SrZr0.25Ti0.75O3/CaSnO3 heterojunction (substrate: NdGaO3(001)) by a dielectric-dependent hybrid + spin-orbit coupling (remark: this method failed a lab check: barrier for electrons) → conduction band offset of CaSnO3 with respect to SrZr0.25Ti0.75O3 0.670 eV
CrCo2Ga (Fm-3m, cubic), Zn-on-Ga substitution, 1/8 substitution by PBEsol+DMFT → largest persistent d-electron local moment in the paramagnet 2.354 μ_B, largest instantaneous d-shell moment m_inst 2.913 μ_B
BeSnP2 (I-42d), Li on Be's site by r2SCAN with HSE06 band edges → ε(0/−1) − E_v 0.04 eV, E_c − ε(0/−1) 1.60 eV
PrGa3(BO3)4 (R32, rhombohedral) by DFT-HSE06 (remark: 4f levels left out) → calculated energy gap 6.6 eV
GeTe (100) [Fm-3m]/CdAs2O6 (10-12) [P-31m] heterostructure by r2SCAN+rVV10 with HSE06 band edges → valence band offset of GeTe with respect to CdAs2O6 4.12 eV, conduction band offset of GeTe with respect to CdAs2O6 0.176 eV
BaPtP2O7 (Pnma, orthorhombic) by DFT-r2SCAN → m_e* (DOS) 9.2 m0, conduction-band effective DOS at 300 K 7e+20 cm⁻³, energy distance from the lowest conduction band to the next 0.00 eV, effective hole mass 0.56 m0, valence band DOS mass 5.5 m0, effective density of states for holes at T = 300 K 3.2e+20 cm⁻³
C40 TaSi2 (P6422) by PBE+D3 → mean atomic volume 14 Å³/atom; vs lab value: volume 14.47 Å³/atom (diffraction)
Ba3Ga4Ge2 (C2/m, monoclinic) by DFT-r2SCAN → CIELAB lightness 71, CIELAB a* 3, CIE 1976 b* coordinate 3, chroma (C*_ab) 4